r2SCAN meta-GGA run on Cd2F9Rb3Sr in P-3m1 finished: enthalpy of formation = -3.01 eV per atom
r2SCAN meta-GGA run on Zr5MnRu4 in P4/mmm finished: enthalpy of formation = -0.57 eV per atom
DFT-LDA run on BKO2 in R-3c finished: enthalpy of formation = -2.55 eV per atom; vs experimental value: formation enthalpy = -981.6 kJ/mol (298.15 K)
r²SCAN+U+rVV10 run on VCl3 in P-1 finished: enthalpy of formation = -1.50 eV per atom; vs experimental value: VCl3 (R-3): formation enthalpy = -580.8 kJ/mol, or -1.505 eV/atom (298 K, standard value quoted from the CRC Handbook)
r2SCAN meta-GGA run on SrCuPdF6 in P312 finished: enthalpy of formation = -2.44 eV per atom
HSE06 hybrid DFT run on α-CdO4S in Pmn21 finished: enthalpy of formation = -1.45 eV per atom; vs experimental value: formation enthalpy = -926.17 kJ/mol (298 K)
DFT (PBEsol) run on CdMg2O3 in I4/mmm finished: enthalpy of formation = -2.13 eV per atom
r²SCAN+rVV10 run on Cs4F3O2 in C2/c finished: enthalpy of formation = -2.23 eV per atom